Laboratory data

- ZrCl3 (P63/mcm, Z = 2): unit-cell volume (experimental) 216.6 Å³, or 27.08 Å³ per atom
- CuH8C4Br2N2O4 (C2/c, 84 atoms per cell, 150 K, diffraction): unit-cell volume (experimental) 950 Å³, or 11.31 Å³ per atom